First-principles data

cubic lithium sulfide, +2.4% isotropic strain within the (111) plane; SevenNet-0 (machine-learned potential); volume: 16.3 Å³ per atom [observed: unstrained Li2S (Fm-3m): volume = 15.62 Å³/atom (diffraction)]
VSe (vanadium monoselenide) (space group P63/mmc); DFT (PBEsol) (remark: not the ground state); volume: 16.6 Å³ per atom [observed: volume = 16.59 Å³/atom (diffraction)]
NaInBi2 (space group P4/mmm); r²SCAN+rVV10; volume: 28.3 Å³ per atom
vacancy-ordered double perovskite cesium hexabromoplatinate; r2SCAN meta-GGA; volume: 35.0 Å³ per atom
YBeCCl (space group Pmmn); HSE06+D3; volume: 14.8 Å³ per atom
rock-salt KCl (space group Fm-3m); MS2; volume: 31.4 Å³ per atom [observed: volume = 31.08 Å³/atom (298 K, diffraction)]
GeAsP (space group Cmc21); r²SCAN+rVV10; volume: 23.9 Å³ per atom
CdI2-type tin diselenide; r²SCAN+rVV10; volume: 26.3 Å³ per atom [observed: volume = 25.73 Å³/atom (diffraction)]
BaB2O4 (BBO) (space group C2); r2SCAN meta-GGA; volume: 14.1 Å³ per atom [observed: BaB2O4 (R3c): volume = 13.87 Å³/atom (298 K, diffraction)]
Fe3F8·2H2O (space group C2/m); r²SCAN+U; volume: 10.9 Å³ per atom [observed: volume = 11.03 Å³/atom (diffraction)]
YThC2 (space group R-3m); r2SCAN meta-GGA; volume: 17.9 Å³ per atom
rhombohedral LaNiO3; DFT (PBEsol); volume: 10.9 Å³ per atom [observed: volume = 11.25 Å³/atom (diffraction)]
Ba2Sr2TeSe3 (space group P4mm), 2 + 2 superlattice; DFT (PBE); volume: 36.2 Å³ per atom
RaPd2P (space group P4/nmm); r²SCAN+rVV10; volume: 23.7 Å³ per atom
fcc lanthanum trihydride; PET-OMat-S (machine-learned potential); volume: 10.8 Å³ per atom
SmFeN2 (space group Cmcm); r2SCAN meta-GGA; volume: 13.3 Å³ per atom
K2CuAuCl6 (space group P-1); r²SCAN+rVV10; volume: 24.7 Å³ per atom
AuZn2 (space group Fm-3m); r2SCAN meta-GGA; volume: 18.2 Å³ per atom
Au (space group Fm-3m); EAM (force field); volume: 17.0 Å³ per atom [observed: volume = 16.96 Å³/atom (diffraction)]
Ba3ThZr2O9 (space group P321); r2SCAN meta-GGA; volume: 16.1 Å³ per atom
Eu2O2H (space group R3m); DFT (PBE); volume: 15.6 Å³ per atom
RbBiF6 (rubidium hexafluorobismuthate) (space group Fm-3m); r2SCAN meta-GGA; volume: 27.5 Å³ per atom [observed: RbBiF6 (R-3): volume = 16.93 Å³/atom (diffraction)]
CuMn3Te3Br (space group P63/mmc); r2SCAN meta-GGA; volume: 24.6 Å³ per atom
rock-salt scandium nitride (space group Fm-3m); r2SCAN meta-GGA; volume: 11.4 Å³ per atom [observed: volume = 10.94 Å³/atom (diffraction)]